optB88-vdW predicts that orthorhombic Cs2CuCl4 (Pnma, orthorhombic) (remark: in its own antiferromagnetic order) has a net magnetization of 0.00 μB per atom. Experimentally, Cs2CuCl4 (tetragonal layered, I4/mmm) has a saturation moment per atom of 0.1557 μB (in the basal plane, 2 K, SQUID magnetization). r2SCAN with HSE06 band edges predicts that a V(Bi) center in monoclinic Bi2CuSbO6 (P21/c, monoclinic) (remark: further charges may be stable) has an E_ZPL (electron capture, initial charge -2) of 1.14 eV, a Franck–Condon shift for electron capture at charge -2 of 0.25 eV, a mean phonon energy E_ph for capture of an electron by the -2 charge state of 69 meV, a classical nonradiative multiphonon (NMP) barrier for electron capture in charge state -2 of 0.78 eV, a photoluminescence peak energy for radiative recombination of a conduction-band electron with the defect in charge state -2 of 0.89 eV and a full width at half maximum of the emission band at 300 K for electron capture at charge -2 of 0.33 eV. r²SCAN predicts that rhombohedral Ca4N2Cl (R-3m, rhombohedral) has a ⟨γ⟩_Wulff of 0.58 J m⁻², a flatness of the Wulff construction of 1.25, an equilibrium crystal shape (ECS) elongation of 1 and an E_f of a 5 nm nanoparticle of -1.318 eV per atom. r²SCAN gives tetragonal NiGa2 (I4/mmm, tetragonal) an electron-phonon resistivity at 300 K of 9.7 μΩ cm. r2SCAN+U and HSE06 gives orthopyroxene-type CoSiO3 a highest infrared-active longitudinal optical mode frequency of 1113 cm-1. r2SCAN+rVV10 shifted to the HSE06 gap gives monoclinic Ag(NO3)2 (C2/c, monoclinic) a long-wavelength refractive index of 2.54, an electronic part of the relative permittivity (ε_el) of 6.43, a refractive index n (λ = 589 nm) of 1.40, a long-wavelength Δn of 0.914, a refractive-index anisotropy at 589 nm of 0.342 and an energy at which direct absorption first reaches 1 per micrometre of 1.54 eV. r2SCAN+U predicts that SrBiMnSbO6 (Pc) has a mean combined spin moment of each Mn atom and the polarization it induces of 5 Bohr magnetons. r2SCAN shifted to the HSE06 gap predicts that orthorhombic RbBa2NpO5 (Immm, orthorhombic) has a refractive index at 589 nm for light polarized along a of 1.88, a n (E ∥ b, λ = 589 nm) of 1.89 and a refractive index at 589 nm for light polarized along c of 1.97. r²SCAN gives FrLuF4 (C2/c) an average volume per atom of 22.1 Å3/atom. MACE-MPA-0 (machine-learned potential) predicts that tetragonal Cu2CdGeSe4 (uniaxial [110] strain of +1.2%) has an average volume per atom of 24.1 Å3/atom. r²SCAN predicts that NiAs on a GaN(10-10) substrate has an interfacial energy γ of 1.60 J m⁻². r²SCAN gives KRaEuWO6 (F-43m) an EFG V_zz (W) of -0.56 ×10²¹ V/m², an EFG asymmetry (W) of 0.00, an EFG V_zz (O) of -1.38 ×10²¹ V/m², an EFG asymmetry (O) of 0.68, a magnitude of the O quadrupole coupling constant of 0.856 MHz and a max. NQR freq. (O) of 0.239 MHz. GGA-PBEsol predicts that tetragonal VCo3Ga2 (P4/mmm, tetragonal) has a DOS within ~0.2 eV of E_F of 0.731 states/eV per atom, a modulus of rigidity (Hill average) of 95.31 GPa, a modulus of elasticity (Hill average) of 249.2 GPa, an elastic constant C11 of 328.2 GPa, an elastic constant C12 of 139.3 GPa and an elastic constant C13 of 181.8 GPa. r²SCAN gives tetragonal MnRhPt2 (P4/mmm, tetragonal) a Drude plasma frequency of 5.01 eV, an RMS Fermi velocity of 4.31 ×10⁵ m/s, an electrical resistivity times electron MFP of 9.38 ×10⁻¹⁶ Ω m², a lowest plasma frequency ω_p of 4.41 eV, a maximum Drude plasma frequency of 5.29 eV and a ρ_0λ along the best axis of 8.69 ×10⁻¹⁶ Ω m². r2SCAN+U predicts that orthorhombic Rb5NpF9 (Cmc21, orthorhombic) has a net magnetization of 0.20 μB per atom. HSE gives the (110) surface of Sr4SnSe5 (I4) (ending in SrSe over SrSe, SrSe and SrSe, from the bulk band edges) a surface ionization potential of 4.30 eV. r²SCAN gives trigonal Ir2In3 (P-3m1, trigonal) a shear elastic modulus of 54.1 GPa, a Young's modulus E of 145 GPa, a Poisson ratio (ν) of 0.34, a theoretical density of 12.5 g/cm³, a K of 149 GPa and a universal elastic anisotropy index of 0.25. r²SCAN predicts that tetragonal HfMn4P2 (P42/mnm, tetragonal) has a magnitude of the Mn quadrupole coupling constant of 26.2 MHz, a max. NQR freq. (Mn) of 7.83 MHz, an EFG V_zz (P) of 2.20 ×10²¹ V/m² and an EFG asymmetry (P) of 0.35. r²SCAN predicts that the orthorhombic BaBi2O6(111) surface (Fddd, orthorhombic) (top layer O, then Ba) has a filled surface-state level above E_v of 0.24 eV and a direction-averaged surface stress (tensile positive) of 0.8 N/m. HSE predicts that the (Ti(Hf)–O(i)) defect complex in m-HfO2 has a triple acceptor level (2-/3-) above E_v of 4.08 eV, a triple acceptor level (2-/3-) below E_c of 1.60 eV, a transition level (3-/4-) above E_v of 5.55 eV and a transition level (3-/4-) below E_c of 0.14 eV. r²SCAN gives MgTeF6 (R-3) an elastic constant C15 of -4.3 GPa. r²SCAN gives cubic TaIr (Pm-3m, cubic) a DOS within ~0.2 eV of E_F of 1.210 states/eV per atom and an average Fermi velocity of 5.073 10⁵ m/s. r²SCAN predicts that Sc2FeSn2 (C2/m) has a maximum spin moment within an atomic sphere of 2.55 Bohr magnetons. r²SCAN gives trigonal Mg2Rh3Sb (P-3m1, trigonal) a magnitude of the Sb quadrupole coupling constant of 8.10 MHz and a max. NQR freq. (Sb) of 2.43 MHz.